First-principles data

RuSe2 (Pa-3, cubic)
functional: r2SCAN
mean atomic volume: 18 Å³/atom
lab value: volume 17.41 Å³/atom (diffraction)

Rh2ScSi (I4/mmm, tetragonal)
functional: r2SCAN
mean atomic volume: 14 Å³/atom

V4GeSn3 (P-43m)
functional: r2SCAN
remark: not the ground state
mean atomic volume: 29 Å³/atom

Pb2Sc2O5 (C2/m)
functional: MACE-MPA-0 (machine-learned potential)
mean atomic volume: 16 Å³/atom

P (R-3m), +1.2% uniaxial strain along [0001]
functional: HSE06+D3
mean atomic volume: 29 Å³/atom
lab value: unstrained P (Cmce): volume 19.03 Å³/atom (293 K, diffraction)

In2Mg2Te2Se3 (P-3m1, trigonal)
functional: r2SCAN+rVV10
mean atomic volume: 28 Å³/atom

NiY2Si3 (Fmmm, orthorhombic)
functional: r2SCAN
mean atomic volume: 18 Å³/atom

NbO (Pm-3m, cubic)
functional: r2SCAN
mean atomic volume: 12 Å³/atom
lab value: volume 12.44 Å³/atom (diffraction)

YGe2 (P6/mmm, hexagonal)
functional: r2SCAN
mean atomic volume: 21 Å³/atom

Cu2ZrCa (P4/mmm, tetragonal)
functional: r2SCAN
mean atomic volume: 20 Å³/atom

CoV (Pm-3m), +1% uniaxial strain along [110]
functional: PBEsol
mean atomic volume: 12 Å³/atom

RbNiBr3 (P63/mmc)
functional: r2SCAN+U+rVV10
mean atomic volume: 28 Å³/atom
lab value: volume 28.40 Å³/atom (diffraction)

In2TlKBr4 (P2/m, monoclinic)
functional: r2SCAN+rVV10
mean atomic volume: 35 Å³/atom

Zr3N4 (P63/m)
functional: r2SCAN
mean atomic volume: 17 Å³/atom
lab value: Zr3N4 (I-43d): volume 10.94 Å³/atom (diffraction)

Rb3Y2AcTe6 (C2/m)
functional: r2SCAN+rVV10
mean atomic volume: 39 Å³/atom

In2PdRh (P4/mmm, tetragonal)
functional: r2SCAN+rVV10
mean atomic volume: 17 Å³/atom

RhNi2Co (Ama2, orthorhombic)
functional: r2SCAN
mean atomic volume: 12 Å³/atom

YNi10Si2 (P4/nmm)
functional: r2SCAN
mean atomic volume: 12 Å³/atom

BiPtBaO6 (P312, trigonal), under uniaxial strain of +1% in the [11-20] direction
functional: r2SCAN
mean atomic volume: 16 Å³/atom

AmRa2NaO6 (Fm-3m, cubic)
functional: r2SCAN
mean atomic volume: 16 Å³/atom

elpasolite FeNaRb2F6
functional: r2SCAN+U
mean atomic volume: 15 Å³/atom
lab value: volume 15.15 Å³/atom (293 K, diffraction)

W2Si (P-3m1, trigonal)
functional: HISS+SOC
mean atomic volume: 15 Å³/atom

LaSbS (P4/nmm, tetragonal)
functional: r2SCAN+rVV10
mean atomic volume: 26 Å³/atom

Co2FeS4 (P4122)
functional: r2SCAN
mean atomic volume: 16 Å³/atom

ilmenite-type ZnSiO3, +2% equibiaxial strain in (10-10)
functional: r2SCAN
mean atomic volume: 9 Å³/atom
lab value: unstrained ZnSiO3 (C2/c): volume 11.05 Å³/atom (diffraction)

URb2I2Cl4 (I4/mmm, tetragonal)
functional: r2SCAN+U
mean atomic volume: 38 Å³/atom

CoAg2Rb3F9 (C2/m, monoclinic)
functional: r2SCAN+U
mean atomic volume: 16 Å³/atom

UI3Br (Cmcm)
functional: r2SCAN+rVV10
mean atomic volume: 43 Å³/atom

Sr4SbPBr2 (I-4m2, tetragonal)
functional: HSE06
mean atomic volume: 34 Å³/atom

Ti4ZrV3C4 (R3m)
functional: PBEsol
mean atomic volume: 13 Å³/atom

ordered Ga0.75Al0.25P (P-43m, cubic)
functional: r2SCAN
mean atomic volume: 20 Å³/atom

Sn3SrSe4 (Pm, monoclinic)
functional: r2SCAN+rVV10
mean atomic volume: 28 Å³/atom